First-principles data

[DFT (PBEsol)] NiAs-type PtBi [P63/mmc]: θD from the mean sound velocity = 177.5 K; vs experiment: Debye temperature = 158 K (from the low-temperature heat capacity, on a single crystal)
[DFT (r2SCAN)] Zr5TiO2 [C2]: net spin moment = 0.0 μB/atom
[r2SCAN+U+rVV10] Fe2OBr4 [C2/m]: calculated direct band gap = 2.24 eV
[DFT (r2SCAN)] Li2FeO3 [R-3c]: atomic volume = 8 Å3/atom
[DFT (PBE)] zinc-blende CdS [F-43m]: K0 = 54 GPa; vs experiment: CdS (P63mc): bulk modulus = 64.3 GPa
[PET-OMat-S (machine-learned potential)] Mo3Al [Pm-3m]: lowest zone-center optical phonon frequency (negative if imaginary) = 135.7 cm-1
[DFT (r2SCAN)] Ca4P2O [I4/mmm]: net spin moment = 0.0 μB/atom
[hybrid DFT (HSE06)] CdSiN2 [P-6m2]: calculated electronic band gap = 0.0 eV
[r2SCAN+rVV10] tetragonal Mg2TiO4, window: 120 400: position of the strongest Raman peak between 120 and 400 cm⁻¹ = 296 cm-1, Raman efficiency of the most intense line between 120 and 400 cm⁻¹ = 61.6 10⁻⁹ per cm and steradian, differential Raman cross-section per unit volume summed over all non-LO lines between 120 and 400 cm⁻¹ = 240.2 10⁻⁹ per cm and steradian, Raman area ratio A_peak/A_total (strongest peak within 120–400 cm⁻¹ over full spectrum) = 13 %, highest Γ-point phonon frequency without LO–TO splitting = 733 cm-1; vs experiment: Mg2TiO4 (alloy, Fd-3m): highest zone-centre phonon = 728 cm⁻¹ (Raman spectroscopy)
[DFT (r2SCAN)] TiP-type ZrAs [P63/mmc], +3.6% biaxial strain in the (0001) plane, other dimensions held: electronic density of states near the Fermi level (within about 0.2 eV) = 0.376 states/eV per atom, energy difference ΔE with respect to the unstrained lattice = 41.74 meV atom⁻¹, half-trace of the in-plane stress tensor (compression negative) = 8.352 GPa
[r2SCAN+U] Ba2BiFeO6 [R-3m]: maximum on-site magnetic moment = 3.88 Bohr magnetons, saturation magnetization = 0.00 T, absolute value of the spin polarization at EF = 0.0 %, ferromagnetic stabilization energy relative to the lowest competing magnetic order = -167 meV per magnetic atom
[DFT (PBEsol)] ordered Al0.5In0.5N [Cm]: density = 5.507 g/cm^3, ⟨dNN⟩ = 1.959 angstrom, length of lattice vector a = 12.12 angstrom, lattice parameter b = 3.307 angstrom, c = 5.771 angstrom, cell angle beta (conventional cell) = 117.7 deg
[DFT (r2SCAN)] Fr4Sn2S5 [Cm]: density = 4.82 g/cm^3, formation energy with respect to competing phases = 20 meV atom⁻¹
[DFT (r2SCAN)] LiIrBe2 [Fm-3m]: density = 8.81 g/cm^3, E_coh = 4.47 eV atom⁻¹, N(EF) = 0.23 per eV per atom
[DFT (r2SCAN)] Mg5Hg3Sb [P63/mcm]: density = 7.09 g/cm^3, formation energy with respect to competing phases = 140 meV atom⁻¹, E_coh = 1.55 eV atom⁻¹, N(EF) = 0.28 per eV per atom
[DFT (r2SCAN)] NaBO2 [Pnma]: highest Γ-point phonon frequency without LO–TO splitting = 1606 cm-1, Raman shift of the most intense line above 50 cm⁻¹ = 1532 cm-1, Raman scattering efficiency of the strongest peak above 50 cm⁻¹ = 21.0 10⁻⁹ per cm and steradian, total Raman scattering efficiency above 50 cm⁻¹ (excluding LO modes) = 65.2 10⁻⁹ per cm and steradian, area fraction of the most intense Raman band among all bands above 50 cm⁻¹ (excluding longitudinal modes) = 32 %
[DFT (r2SCAN)] MnB2 [P6/mmm], without spin polarization: density = 5.78 g/cm^3, E_coh = 5.18 eV atom⁻¹, N(EF) = 1.47 per eV per atom; vs experiment: MnB2 (hexagonal, P6/mmm): density = 5.3 g/cm³ (298 K)
[DFT (PBEsol)] NaZnSb [P4/nmm]: c-axis resistivity–mean free path product = 394.0 10⁻¹⁶ Ω m²
[DFT-LDA] chalcopyrite CuAlSe2 [I-42d]: calculated widest band gap in the vicinity of the Fermi level = 0.710 eV, calculated E_gap (HOMO-LUMO) = 0.710 eV; vs experiment: band gap = 2.65 eV
[r2SCAN+rVV10] Sr4Ni11O25 [P-1]: density = 5.11 g/cm^3, formation energy with respect to competing phases = 52 meV atom⁻¹, E_coh = 4.78 eV atom⁻¹
[rev-vdW-DF2] BN [P-6m2], under biaxial strain of -1.5% in the (0001) plane: electron band mass = 0.80 mₑ
[PET-MAD, by classical dynamics] Sc2Pd2In [P4/mbm], temperature: 1200: linear thermal expansivity α averaged over 300–1200 K in MD with a foundation potential = 16.3 ppm/°C
[DFT (r2SCAN)] RaAl2F8 [I-42m]: net spin moment = 0.0 μB/atom
[DFT (r2SCAN)] Sc3B4S [P-6m2]: net spin moment = 0.0 μB/atom
[hybrid DFT (HSE06)] rhombohedral BiAlO3: calculated direct band gap = 4.01 eV
[DFT (PBEsol)] tetragonal CsO2 [I4/mmm]: density = 4.102 g/cm^3, ⟨dNN⟩ = 1.860 angstrom, length of lattice vector a = 4.323 angstrom, c = 7.143 angstrom, mean Cs-site bond distance (CN = 10) = 3.084 angstrom; vs experiment: density = 3.77 g/cm³ (C11a), a = 6.28 Å (C11, face-centred tetragonal cell)
[the learned potential PET-OMat (on structures that it relaxed and DFT didn't)] olivine LiFePO4, ion: Li, by: vacancy: Li vacancy migration barrier from a machine-learned potential = 0.29 eV
[MACE-MPA-0+D3(BJ) (machine-learned potential)] ordered WSe1.5Te0.5 [C2/m], two-dimensional (2D) nanosheet, number of layers: 2: cleavage energy Ecl = 0.6 J/m^2
[DFT (r2SCAN)] Ba2Pd6Cd [R-3m]: calculated electronic band gap = 0.0 eV
[r2SCANh] Cs4Cu2PdS6 [P-1]: calculated direct band gap = 1.88 eV, density = 4.17 g/cm^3
[vdW-DF-cx] Cd2HfPbO6 [I4/m]: mh* (harmonic average over directions) = 3.129 mₑ
[DFT (PBE)] LuThPd2 [Amm2]: density = 11.15 g/cm^3, formation energy with respect to competing phases = -11 meV atom⁻¹, E_coh = 5.32 eV atom⁻¹, N(EF) = 0.80 per eV per atom